With PBE, we obtain for KBF4 (P6_222) a V/N of 19.3 Å3/atom. When KBF4 (Pnma) is measured, the volume is 13.90 Å³/atom (diffraction).
With r2SCAN+rVV10, we obtain for Rb2(N3)I (P4/mbm) a V/N of 25.5 Å3/atom.
Calculations on BiI2Br (C2/m) with r2SCAN+D4 yield a V/N of 41.8 Å3/atom.
Calculations on Cu2Be3Se4 (P-4m2) with r²SCAN yield a V/N of 16.8 Å3/atom.
Calculations on Hg9O8F2 (P-1) (no spin) with r2SCAN+D4 yield a V/N of 16.7 Å3/atom.
With PBEsol, we obtain for IrCu2 (I4/mmm) a V/N of 12.4 Å3/atom.
With PBEsol, we obtain for BaAu2 (P6/mmm) a V/N of 27.2 Å3/atom. In the lab, it shows a volume of 27.44 Å³/atom (diffraction).
With r2SCAN+U, we obtain for ZnVF6 (P-1) a V/N of 12.3 Å3/atom.
With LDA, we obtain for PdAl2Si2 (P-3m1) a V/N of 16.6 Å3/atom.
Calculations on LiBSiO4 (I-4) (at 10 GPa) with PET-OMat-S (machine-learned potential) yield a V/N of 8.9 Å3/atom. As measured, LiBSiO4 (I-4) at ambient pressure has a volume of 9.29 Å³/atom (diffraction).
With r2SCAN+rVV10, we obtain for IrO(OH) (R3m) a V/N of 9.4 Å3/atom.
With PBEsol, we obtain for AgAl4 (P-3m1) a V/N of 16.3 Å3/atom.